Calculated properties

DD-r²SCANH run on Ca2Al2O5 in Ima2 finished: computed widest gap near the Fermi level = 6.950 eV, computed gap between filled and empty levels = 6.950 eV
LDA run on wurtzite zinc selenide finished: computed widest gap near the Fermi level = 1.256 eV, computed gap between filled and empty levels = 1.256 eV [expt.: band gap = 2.8 eV (wurtzite)]
LDA run on hexagonal MgMoN2 in P63/mmc, substitutional tin impurity at the molybdenum site (SnMo), 1 in 8 finished: computed widest gap near the Fermi level = 0.437 eV, computed gap between filled and empty levels = 0.000 eV
HSE run on rhombohedral Bi6WO12 in R-3, substitutional phosphorus impurity at the oxygen site (PO) (next to 1 W), 1 in 24 (remark: doubtful: the cell isn't fully relaxed) finished: computed widest gap near the Fermi level = 1.606 eV, computed gap between filled and empty levels = 1.606 eV, net spin moment of the cell = 1 μB, largest spin moment on one atom = 0.503 μB
DSH run on orthorhombic zinc metasilicate (ZnSiO3) in Ibam, substitutional cobalt impurity at the silicon site (CoSi), 1 in 8 (remark: doubtful) finished: computed widest gap near the Fermi level = 5.782 eV
HSE run on monoclinic CdHg2STe2 in Cm, substitutional zinc impurity at the cadmium site (ZnCd), 1 in 6 finished: computed widest gap near the Fermi level = 0.626 eV, computed gap between filled and empty levels = 0.626 eV
HSE run on triclinic Pb3CdSn2S6 in P-1 finished: computed widest gap near the Fermi level = 0.676 eV, computed gap between filled and empty levels = 0.676 eV
PBEsol+U run on SrGa4O7 in C2/c finished: computed widest gap near the Fermi level = 2.562 eV, computed gap between filled and empty levels = 2.562 eV
HSE run on tetragonal ordered GaP0.75Sb0.25 in I-42m, substitutional sulfur impurity at the phosphorus site (SP) (site 2 of 2), 1 in 12 finished: computed widest gap near the Fermi level = 1.532 eV, computed gap between filled and empty levels = 0.000 eV
PBEsol+SOC run on rhombohedral CuInSi2O6 in R3 finished: computed widest gap near the Fermi level = 0.977 eV, computed gap between filled and empty levels = 0.275 eV
DD-r²SCANH run on monoclinic MgCd2Zn3Te6 in Pm, substitutional mercury impurity at the zinc site (HgZn) (site 3 of 3), 1 in 12 finished: computed widest gap near the Fermi level = 2.103 eV, computed gap between filled and empty levels = 2.103 eV
DD-RSH-CAM run on tetragonal Cs2ThBr5I in I4mm, neutral iodine on the bromine site (IBr) (5-fold site), 36-atom cell finished: computed widest gap near the Fermi level = 6.323 eV, computed gap between filled and empty levels = 6.323 eV
HSE run on monoclinic Ga5AlSb6 in Pm, substitutional tellurium impurity at the antimony site (TeSb) (site 5 of 6), 1 in 12 finished: computed widest gap near the Fermi level = 0.530 eV, computed gap between filled and empty levels = 0.000 eV
mTASK run on tetragonal zinc diarsenide (ZnAs2) in I4122, neutral vacant zinc site (VZn), 24-atom cell finished: computed widest gap near the Fermi level = 1.344 eV, computed gap between filled and empty levels = 0.000 eV [expt.: undoped ZnAs2 (P21/c): band gap = 1.05 eV (a direct gap, at an unstated temperature, from exciton absorption spectra)]
HSE run on Sr3Bi2 in P-3m1, As substituting for Bi, 1 in 12 finished: computed widest gap near the Fermi level = 0.747 eV, computed gap between filled and empty levels = 0.747 eV
TM run on rhombohedral InFeB2O6 in R-3 (remark: not the ground state) finished: computed widest gap near the Fermi level = 1.260 eV, computed gap between filled and empty levels = 1.260 eV